DFT results

r²SCAN+rVV10 run on Au1 S2 Sn1 (R-3m, No. 166) finished: theoretical band gap with spin-orbit coupling = 0.00 eV
HSE06 run on Ag1 Ca2 Sb2 (C2/m, No. 12) finished: theoretical band gap with spin-orbit coupling = 0.00 eV
HSEsol run on Mg8PtCd7Sn16P32 (P-4) finished: theoretical band gap with spin-orbit coupling = 0.61 eV, density = 4.33 g/cm³, energy above competing phases = 51 meV/atom
r2SCAN run on Cd1 Pb4 Rb3 (Pmmn, No. 59) finished: theoretical band gap with spin-orbit coupling = 0.00 eV
r²SCANh run on Al12 Cd1 O24 Sn5 (Pm, No. 6) finished: theoretical band gap with spin-orbit coupling = 3.56 eV, density = 4.04 g/cm³, energy above competing phases = 110 meV/atom
HSE06 run on Cu2ZnSn0.5Ge0.5S4 (Pmn21, No. 31), disordered solid solution finished: theoretical band gap with spin-orbit coupling = 1.47 eV, theoretical gap bowing = 0.10 eV; vs observed: undoped Cu2ZnSn0.5Ge0.5S4 (alloy, I-4): band gap 1.9 eV (spectroscopic ellipsometry at room temperature)
r2SCAN run on Ga4 Ir1 Pt1 Y2 (Amm2, No. 38) finished: theoretical band gap with spin-orbit coupling = 0.00 eV
r2SCAN run on Au4 La1 Pd2 (I4/mmm, No. 139) finished: theoretical band gap with spin-orbit coupling = 0.00 eV
r²SCAN+rVV10 run on Po1 Tb1 (Fm-3m, No. 225) (remark: 4f levels left out) finished: theoretical band gap with spin-orbit coupling = 0.00 eV
r2SCAN run on Ga2 Sn1 V9 (Pmmm, No. 47) finished: theoretical band gap with spin-orbit coupling = 0.00 eV
HSE06 run on silver indium selenide (I-42d, No. 122) finished: theoretical band gap with spin-orbit coupling = 0.90 eV; vs observed: band gap 1.24 eV (chalcopyrite)
r2SCAN run on Ca1 Sn5 (Immm, No. 71) finished: theoretical band gap with spin-orbit coupling = 0.00 eV
r2SCAN run on Cr2 Ir3 Rh3 (Pm, No. 6) finished: theoretical band gap with spin-orbit coupling = 0.00 eV
r2SCAN run on Ca8 Sn1 Zn2 (Imm2, No. 44) finished: theoretical band gap with spin-orbit coupling = 0.00 eV
r2SCAN run on Au2 La1 Sn2 (I4/mmm, No. 139) finished: theoretical band gap with spin-orbit coupling = 0.00 eV
r2SCAN run on Hf1 Rh1 Ti2 (Immm, No. 71) finished: theoretical band gap with spin-orbit coupling = 0.00 eV
HSE06 run on Zn0.5Cd0.5Se (P63mc, No. 186), disordered solid solution finished: theoretical band gap with spin-orbit coupling = 1.83 eV, theoretical gap bowing = 0.43 eV; vs observed: undoped Cd0.5Zn0.5Se (alloy, F-43m): band gap 2.1 eV (experimental value quoted from Adachi's 2009 compilation)
HSE06 run on Hg0.114Mg0.886Te (F-43m), random alloy finished: theoretical band gap with spin-orbit coupling = 2.38 eV, theoretical gap bowing = 2.98 eV
r²SCANh run on Cu16Mg8GeSi8Se23S8 (Cm) finished: theoretical band gap with spin-orbit coupling = 1.14 eV, density = 4.39 g/cm³, energy above competing phases = 42 meV/atom
r2SCAN run on Bi3 Ge1 Zr5 (P63/mcm, No. 193) finished: theoretical band gap with spin-orbit coupling = 0.00 eV
r2SCAN run on Co2 Sb1 Sc1 (Fm-3m, No. 225) finished: theoretical band gap with spin-orbit coupling = 0.00 eV
r2SCAN run on Ba1 Mg1 Tl1 (P4/nmm, No. 129) finished: theoretical band gap with spin-orbit coupling = 0.00 eV
derived from HSE06 and from r²SCAN's bands fitted to HSE06's (with spin-orbit coupling) run on zinc-blende gallium phosphide, temperature: 300, bands: hse06, carriers: holes, doping: 19 finished: theoretical band gap with spin-orbit coupling = 2.23 eV; vs observed: band gap 2.25 eV (p-type)
HSE06 run on Ca1 Hf1 La2 P4 (P2/m, No. 10) finished: theoretical band gap with spin-orbit coupling = 0.00 eV
r²SCAN+U+rVV10 run on Cl8 Co2 Tl3 (C2/m, No. 12) finished: theoretical band gap with spin-orbit coupling = 0.00 eV
r2SCAN run on Sc5Ir4Cu (P4/mmm) finished: theoretical band gap with spin-orbit coupling = 0.00 eV
r2SCAN run on Rh5 Ti6 W1 (Cmmm, No. 65) finished: theoretical band gap with spin-orbit coupling = 0.00 eV
HSE06 run on ZnGe0.357Si0.643As2 (I-42d), random alloy finished: theoretical band gap with spin-orbit coupling = 1.58 eV
HSE06 run on Au1 S2 Ta1 (P-6m2, No. 187) finished: theoretical band gap with spin-orbit coupling = 0.00 eV
r2SCAN run on Ag6 Au5 Pd1 (C2/m, No. 12) finished: theoretical band gap with spin-orbit coupling = 0.00 eV
r²SCAN+rVV10 run on Cs3PbBi2 (Ibam) finished: theoretical band gap with spin-orbit coupling = 0.00 eV
r²SCAN+rVV10 run on As1 Te5 Y6 (C2/m, No. 12) finished: theoretical band gap with spin-orbit coupling = 0.00 eV